Simulation summary

Crystal, Space group, Case, Method, Remark, Theoretical band-gap energy [eV], experiment
rhombohedral Cd2ZnTe3, "R3m, No. 160", -, HSE06, -, 1.55, -
rhombohedral CaInCl3, "R-3, No. 148", -, HSE06, -, 4.31, -
TiWPtCu, P4mm, -, r2SCAN, -, 0.00, -
orthorhombic NbVNi2B2, "Pmn2_1, No. 31", -, HSE06, -, 0.00, -
monoclinic dysprosium oxide, -, -, HSE06, 4f levels left out, 5.65, Dy2O3 (Ia-3): band gap 4.9 eV (optical edge)
trigonal Sr3O2Te, "P-3m1, No. 164", -, HSE06@PBE, -, 1.13, -
Ca2Sn3Te5, I4/mmm, -, HSE06, -, 0.72, -
wurtzite zinc sulfide, "P6_3mc, No. 186", "(0001) biaxial strain, ε = +0.75%", LDA, -, 2.19, "unstrained ZnS (2H, P63mc): band gap 3.91 eV (2 K, gap at Gamma)"
tetragonal GaAl2P3, "I-4m2, No. 119", -, HSE06@PBE, -, 2.27, -
monoclinic Li3InBr6, "C2/c, No. 15", -, r2SCAN+rVV10, -, 3.26, -
rhombohedral thallium bismuth selenide (TlBiSe2), "R-3m, No. 166", -, HSEsol, -, 0.39, -
half-Heusler ZrCoSb, -, -, HSEsol, -, 1.62, -